We ran r2SCAN meta-GGA on cubic Be$_3$Cd$_2$Rb$_2$F$_{12}$ [P2$_1$3] and found that its volume per atom is 15 Å3/atom. As measured, it has a volume of 14.74 Å³/atom (diffraction).
When Cd2Ni3Si [R-3m] is calculated with r2SCAN meta-GGA, the softest optical mode frequency at q = 0 (negative if unstable) is 115.7 cm⁻¹.
When a RbAu2AsS4(001) slab [I222, No. 23] (8.6 Å film) is calculated with HSE06 hybrid DFT, the calculated E$_g$ is 2.9 eV.
We ran r2SCAN meta-GGA on CoGeS [P21/c] and found that its elastic stiffness constant C$_{46}$ is -23.5 GPa.
We ran r2SCAN meta-GGA on tetragonal ZnAgBa$_2$ [P4/mmm] and found that its incompressibility is 24 GPa.
We ran Boltzmann equation in r²SCAN+U on triclinic WCuO$_4$ [P$\bar{1}$] and found that its wave-like tunneling fraction of the lattice thermal conductivity at 300 K from the Boltzmann transport equation with r2SCAN+U is 5.00 % and its r2SCAN+U BTE mode-averaged phonon linewidth normalized by frequency at 300 K is 1.70 %.
When monoclinic ReCdO$_4$Br [C2/m] is calculated with r2SCAN meta-GGA, the number of electrons in occupied 4d states per Cd atom is 10, the occupied Cd 4d band centre relative to the VBM is -7.02 eV, the number of electrons in occupied 5d states per Re atom is 3.8, the occupied Re 5d band centre relative to the VBM is -5.69 eV, the number of electrons in occupied 2p states per O atom is 4.8 and the occupied O 2p band centre relative to the VBM is -3.61 eV.
When tetragonal Al$_2$La$_3$ [P4/mbm] is calculated with r2SCAN meta-GGA, the g(E$_F$) is 0.97 per eV per atom.
When orthorhombic Zn$_6$Au$_5$Ru [Cmmm] is calculated with r2SCAN meta-GGA, the ρλ product along the least favorable axis is 19.2 ×10⁻¹⁶ Ω m².
We ran r2SCAN meta-GGA on a (331) slab of cubic AlRu$_2$Si [Fm$\bar{3}$m] and found that its surface energy per unit area is 2.5 J m-2.
We ran r2SCAN meta-GGA on hexagonal In$_3$PdRhTi$_3$ [P$\bar{6}$] and found that its interband part of Im ε(ω) at a photon energy of 3 eV is 15 and its interband part of Im ε(ω) at a photon energy of 5 eV is 9.5.
We ran r2SCAN meta-GGA on trigonal AlBP$_2$ [P3m1] (uniaxially strained by +0.5% along [1$\bar{1}$00]) and found that its a is 3.521 Å, its lattice parameter c is 5.984 Å, its calculated density is 2.586 g cm⁻³, its average nearest-neighbor distance is 2.088 Å, its shortest Al nearest-neighbour distance is 2.262 Å and its distance from Al to its farthest first-shell neighbor is 2.374 Å.
When monoclinic Y$_4$Ca$_3$Te$_8$ [C2/m] is calculated with r²SCAN+rVV10, the partial DOS of Ca 3d states at E$_F$ per eV and Ca atom is 0.19, the partial DOS of Y 4d states at E$_F$ per eV and Y atom is 0.74, the partial DOS of Te 5s states at E$_F$ per eV and Te atom is 0.002 and the partial DOS of Te 5p states at E$_F$ per eV and Te atom is 0.046.
When orthorhombic LaCo$_2$CmO$_6$ [Pmc2$_1$] is calculated with r²SCAN+U, the ΔH$_f$ is -2.5 eV atom⁻¹.
We ran r²SCAN+rVV10 shifted to the HSE06 gap on hexagonal MoW$_2$Se$_6$ [P$\bar{6}$m2] and found that its calculated absorption edge offset above E$_g$ is 0.38 eV, its direct absorption onset at α = 10 μm⁻¹ is 2.04 eV, its direct absorption coefficient at 589 nm is 13 per μm and its ideal solar cell efficiency for a 0.5 μm thick absorber with direct absorption only is 21.2 %.
When monoclinic AuCuSe$_4$ [P2/c] is calculated with r2SCAN meta-GGA, the number of electrons in occupied 3d states per Cu atom is 9.7, the Cu 3d-band center vs. E$_F$ (occupied states) is -2.42 eV, the number of electrons in occupied 5d states per Au atom is 9.3, the Au 5d-band center vs. E$_F$ (occupied states) is -4.98 eV, the number of electrons in occupied 4p states per Se atom is 4.3 and the Se 4p-band center vs. E$_F$ (occupied states) is -3.80 eV.
We ran DFT (PBEsol) on Heusler Fe$_2$MnSi (+3% biaxial strain parallel to (001), zero out-of-plane strain) and found that its average nearest-neighbor distance is 2.448 Å, its shortest Mn nearest-neighbour distance is 2.448 Å and its distance from Mn to its farthest first-shell neighbor is 2.448 Å.
When EuCuP [P63/mmc] is calculated with r²SCAN+U, the Curie point T$_c$ is 45 K. In experiments on it, the Curie temperature is 31 K (for Eu, roughly, of the Eu moments, from the specific heat, on a single crystal).
We ran DFT (PBE) on K3B6O10Br [R3m] and found that its ΔH$_f$ is -2.4 eV atom⁻¹.
When tetragonal OsThSi$_3$ [I4mm] is calculated with r2SCAN meta-GGA, the L* value is 78, the a* is 1, the b* value is 2 and the metric chroma C*$_{ab}$ is 2.
When Ta incorporated on the W sublattice in triclinic W$_2$Ag$_2$O$_7$ [P$\bar{1}$] (2i position, fractional coordinates 0.23, 0.79, 0.05) is calculated with r²SCAN with HSE06 band edges (remark: further charges may be stable), the ZPL position for electron capture by a center of charge 0 is 2.18 eV, the Franck–Condon shift for electron capture at charge 0 is 0.47 eV, the average vibrational quantum for electron capture by a centre of charge 0 is 72 meV, the classical nonradiative multiphonon (NMP) barrier for electron capture in charge state 0 is 1.55 eV, the emission maximum assuming radiative electron capture by a center of charge 0 is 1.71 eV and the PL FWHM (300 K, electron capture, initial charge 0) is 0.46 eV.
We ran r²SCAN+rVV10 and r²SCAN on hexagonal InK$_6$Te$_4$Cl [P6$_3$mc] (remark: signs depend on the cell's orientation) and found that its piezoelectric modulus d$_{15}$ is -6.5 pC/N, its piezoelectric modulus d$_{31}$ is 6.6 pC/N and its piezoelectric modulus d$_{33}$ is -27.7 pC/N.
We ran r²SCAN+U and HSE06 on trigonal Fe$_2$Sr$_3$TeO$_9$ [P$\bar{3}$m1] and found that its highest polar LO phonon frequency is 788 cm⁻¹.
When monoclinic WScN$_3$ [P2$_1$/m] (300 K) is calculated with r2SCAN meta-GGA, the frequency at 50% cumulative lattice thermal conductivity for 100 nm grains is 97 cm⁻¹ and the frequency at 90% cumulative lattice thermal conductivity for 100 nm grains is 247 cm⁻¹.
We ran DFT (PBEsol) on chalcopyrite MgSiN$_2$ (under an applied pressure of 10 GPa) and found that its softest optical mode frequency at q = 0 (negative if unstable) is 302.4 cm⁻¹, its lattice thermal conductivity at 300 K, averaged over x, y and z is 65.98 W/m·K, its in-plane (⊥ c) lattice thermal conductivity at 300 K is 69.56 W/m·K, its lattice contribution to the c-axis thermal conductivity at 300 K is 58.80 W/m·K and its lattice thermal conductivity (κ$_{xx}$ + κ$_{yy}$ + κ$_{zz}$)/3 at 300 K with one isotope per element is 70.20 W/m·K. Measurements on MgSiN2 (Pna21) at ambient pressure find a thermal conductivity of 23 W/(m K) (polycrystal, 300 K) and a thermal conductivity of 23 W/(m K) (ceramic, 300 K).
We ran HSE06 hybrid DFT on Ba3PrInS6 [R-3c] (remark: 4f levels left out) and found that its calculated minimum direct band gap is 3.41 eV.
We ran r²SCAN+U on a (010) slab of monoclinic VMnCa$_2$O$_6$ [P2$_1$/m] (terminated by 2 O, with MnV beneath, from the bulk band edges) and found that its surface ionization potential (IP) is 6.4 eV.
When tetragonal InGaAs$_2$(001) [zincblende (100)] grown on cubic indium phosphide (100), coincidence cell 2 is calculated with r²SCAN+rVV10, the minimum film–substrate interatomic distance is 2.41 Å.
When monoclinic OsTl$_3$Br$_2$Cl$_6$ [C2/m] is calculated with r²SCAN+rVV10, the total magnetic moment per atom is 0.0 Bohr magnetons per atom.
We ran r2SCAN meta-GGA on triclinic Ru$_2$PdO$_4$ [P$\bar{1}$] and found that its ΔH$_f$ is -0.7 eV atom⁻¹.
We ran r²SCAN with HSE06 band edges on Sb vacancy in Hf2Pd2AlSb [I-42d] and found that its (+/0) defect level above the top of the valence band is 0.42 eV and its donor ionization energy (+/0) is 0.27 eV.
We ran r²SCAN+rVV10 on tetragonal PZT 50/50 (110) [perovskite (100)] grown on tetragonal InGaP$_2$(001) [zincblende (100)] and found that its shortest distance across the interface is 2.15 Å.